Simulation summary

DFT-r2SCAN gives tetragonal Ag₅CaMg₄ (P4/mmm) an incompressibility of 62 GPa.

DD-RSH-CAM gives Se-site F in rhombohedral ordered CdTe₀.₇₅Se₀.₂₅ (R3m) (remark: further charges may be stable) a (1+/1−) transition level above the valence band of 1.51 eV and a (1+/1−) transition level below the conduction band of 0.07 eV.

DFT-PBEsol gives cubic Cu₂InZr (Fm3̄m) (at 2 GPa) a length of lattice vector a of 6.315 Å, a mass density of 8.785 g cm⁻³, a mean nearest-neighbour distance of 2.735 Å, a distance from zirconium to the closest atom in its first coordination shell of 2.735 Å, a longest Zr–X distance (X = first-shell neighbor) of 2.735 Å and a dilatation ΔV/V of -1.450 %. In the lab, Cu2InZr (Fm-3m) at ambient pressure shows a = 6.37 Å (diffraction).

r²SCAN+U+rVV10 gives triclinic C₁₆H₂₀MnN₂O₁₈ (P1̄) a magnetization of 0.11 T.

DFT-r2SCAN gives SrLa3Zn4 (P4/mmm) a ⟨V_Bader⟩(Sr) of 20.5 Å³, a ⟨V_Bader⟩(La) of 26.4 Å³ and a ⟨V_Bader⟩(Zn) of 29.2 Å³.

DFT-PBEsol predicts that orthorhombic CaMg₂Se₃ (Immm) has a wavenumber of the lowest-lying optical phonon at the Brillouin zone centre (negative if imaginary) of 89.95 cm^-1, a one-third of the trace of the high-frequency dielectric tensor of 6.452 and a n_∞ (orientational average) of 2.540.

r²SCAN+SOC gives tetragonal Fe₂VY (P4/mmm) a magnetocrystalline anisotropy constant of 0.31 MJ/m³, a magneto-crystalline anisotropy energy E_MCA of 0.042 meV per magnetic atom, a magnetocrystalline anisotropy field μ₀H_A of 1.6 T, a magnetic hardness parameter κ of 1.32, an upper limit of the energy product of 45 kJ/m³ and a spin-only saturation magnetization μ₀M_s of 0.47 T.

SOGGA gives cubic Al₂Ni (Fm3̄m) (remark: without LO-TO splitting) a highest optical phonon frequency at Γ of 324 cm^-1.

DFT-r2SCAN predicts that orthorhombic Au₃Ga₅Sr (Cmcm) has an imaginary part of the interband dielectric function at 3 eV of 12 and an imaginary part of the interband dielectric function at 5 eV of 4.1.

DFT-r2SCAN gives orthorhombic InLa₂Pd₂ (Immm) a volume-normalized absorption cross section of a small nanosphere in water (400–700 nm) of 21 μm²/μm³ and a volume-normalized absorption cross section of a small nanosphere in water (700–1350 nm) of 5.6 μm²/μm³.

r²SCAN shifted to the HSE06 gap+SOC gives trigonal Bi₂Cl₉Rb₃ (P321) a refractive index perpendicular to the c axis at 589 nm of 2.02 and a refractive index for 589 nm light polarised parallel to the c-axis of 2.03.

DFT-r2SCAN predicts that Mg8PdPt2 (Immm) has a reflection dip wavelength λ_dip of 500 nm and a dip reflectivity R_dip of 48 %.

r²SCAN+U gives Sr2TiNbO6 (C2/m) an absolute value of eQV_zz/h at the titanium nucleus of 0.589 MHz, a highest zero-field quadrupole resonance frequency of the Ti nuclei of 0.122 MHz, a V_zz(Nb) of 0.33 ×10²¹ V/m², a (V_xx − V_yy)/V_zz at the Nb site of 0.59, an absolute value of eQV_zz/h at the niobium nucleus of 2.57 MHz and a highest zero-field quadrupole resonance frequency of the Nb nuclei of 0.416 MHz.

DFT-r2SCAN predicts that rhombohedral Ca₃Lu₄O₉ (R3) has a highest infrared-active longitudinal optical mode frequency of 672 cm^-1.

r²SCAN+rVV10 shifted to the HSE06 gap predicts that triclinic Br₆CuRbY (P1) has a calculated optical absorption onset relative to E_g of 0.10 eV, a photon energy hν at the 10 per micron onset of direct absorption of 2.56 eV, a direct absorption coefficient at 589 nm of 0.00 per μm and a maximum theoretical PV efficiency for a 0.5-micrometer-thick absorber (direct absorption only) of 15.5 %.

r²SCAN+rVV10 predicts that trigonal Cl₈FrTl₃ (P3̄m1) has a ⟨V_Bader⟩(Fr) of 46.5 Å³, a ⟨V_Bader⟩(Tl) of 25.9 Å³ and a ⟨V_Bader⟩(Cl) of 36.5 Å³.

DFT-r2SCAN gives tetragonal BaLa₂Mg₃ (P4/mmm) a barium 5p occupation number per atom of 6.0, a band center ε_5p − E_F of occupied Ba states of -14.21 eV, a lanthanum 5d occupation number per atom of 2.8, a band center ε_5d − E_F of occupied La states of -1.09 eV, a lanthanum 4f occupation number per atom of 0.1 and a band center ε_4f − E_F of occupied La states of -0.58 eV.

DFT-r2SCAN predicts that Yb3O4Br (Cmcm) has an ytterbium 5d occupation number per atom of 1.2, a mean energy of the filled ytterbium 5d states measured from the valence band edge of -2.93 eV, an ytterbium 4f occupation number per atom of 13, a mean energy of the filled ytterbium 4f states measured from the valence band edge of -1.56 eV, an oxygen 2p occupation number per atom of 4.9 and a mean energy of the filled oxygen 2p states measured from the valence band edge of -2.34 eV.

r²SCAN+U gives monoclinic GaMoO₅Sr (C2/c) an absolute value of eQV_zz/h at the gallium nucleus of 16.9 MHz, a highest zero-field quadrupole resonance frequency of the Ga nuclei of 8.81 MHz, a V_zz(Mo) of -12.9 ×10²¹ V/m², a (V_xx − V_yy)/V_zz at the Mo site of 0.59, an absolute value of eQV_zz/h at the molybdenum nucleus of 6.87 MHz and a highest zero-field quadrupole resonance frequency of the Mo nuclei of 1.94 MHz.

r²SCAN+SOC gives tetragonal dysprosium diselenide (DySe₂) (P4/nmm) (remark: The undoped crystal's own electrons and holes change the coefficient by 10 μV/K or more up to 10²⁰ per cm³ at 300 K, up to 10²¹ at 600 K and up to 10²¹ at 900 K, and the second set's often at heavier doping and lower temperature too. Those values hang on the overlap, and on giving electrons and holes the same relaxation time. r2SCAN can close a real gap) an intrinsic S at T = 300 K (DOS scattering model) of 1 uV/K, an intrinsic S at T = 600 K (DOS scattering model) of 4 uV/K and an intrinsic S at T = 900 K (DOS scattering model) of 7 uV/K.

r²SCAN shifted to the HSE06 gap gives α-SnF2 (C2/c) a refractive index n_b at 589 nm of 1.87, a principal refractive index at 589 nm (axis inclined 21° to c) of 1.93 and a refractive index at 589 nm for light polarized at 41° to a of 1.98.

r²SCAN+rVV10 predicts that W(110) (Im3̄m) with a trigonal GeO₂(101̄0) overlayer (remark: an idealized interface; this method failed its lab check) has an inverse areal capacitance of the interface with ions free to relax of -0.9 m²/F and an additional equivalent oxide thickness (EOT) including ionic relaxation of -0.3 Å.

EAM (force field) predicts that B2 NiAl (Pm-3m) (-1% uniaxial strain along [110]) has a wavenumber of the lowest-lying optical phonon at the Brillouin zone centre (negative if imaginary) of 320.1 cm^-1.

DFT-r2SCAN predicts that tetragonal CuF₂O₂Pb₂ (I4/mmm) (on the lattice of Ba2CuO2F2) has a wavenumber of the lowest-lying optical phonon at the Brillouin zone centre (negative if imaginary) of -97.22 cm^-1.